First-principles data

According to r2SCAN+rVV10, LiRuBrF5 [P4/n] has a formation energy of -2.06 eV per atom.

According to r²SCAN, ordered Cs$_{0.5}$Rb$_{0.5}$C [Pnma, #62] (remark: with a line 83% as strong at 163 cm⁻¹) has a Raman shift of the strongest line from 120 to 400 cm⁻¹ of 154 cm⁻¹.

At the rev-vdW-DF2 level, AuCl$_{2}$ (gold(I,III) chloride) [P$\bar{1}$, #2] shows a ρ$_{calc}$ of 5.87 g/cc and an energy above the lowest-energy combination of other phases of -13 meV per atom. In experiments on AuCl2 (phase not stated), the density is 5.1 g/cm³ (288 to 298 K).

According to r²SCAN, Cu$_{2}$Sb (dicopper antimonide) [P4/nmm, #129] has a shear modulus of 40 GPa and a Young's modulus of 107 GPa. In the lab, it shows a Young's modulus of 101 GPa (intermetallic grain in 70Bi-20Sb-10Cu solder, nanoindentation).

At the PBEsol on HSE06 bands+SOC level, rock-salt BaTe [Fm-3m] shows an orientation-averaged electron mobility at room temperature of 55.80 cm² V⁻¹ s⁻¹ and a 300 K hole mobility μ$_{p}$, avg. over crystal directions of 39.18 cm² V⁻¹ s⁻¹.

At the r²SCAN level, NaEr(PO$_{4}$)F [C2/m, #12] (remark: 4f moments left out) shows a magnetic moment of 0.00 μB per atom.

According to PBE, the (0001) surface of BaZnGe [P-6m2] has an E$_{surf}$ of 0.68 J/m2.

According to PBEsol, 3C-SiC [F-43m] (at 8 GPa) has an average volume per atom of 10.0 Å^3/atom. Experiment gives SiC (F-43m) at ambient pressure a volume of 10.35 Å³/atom (diffraction).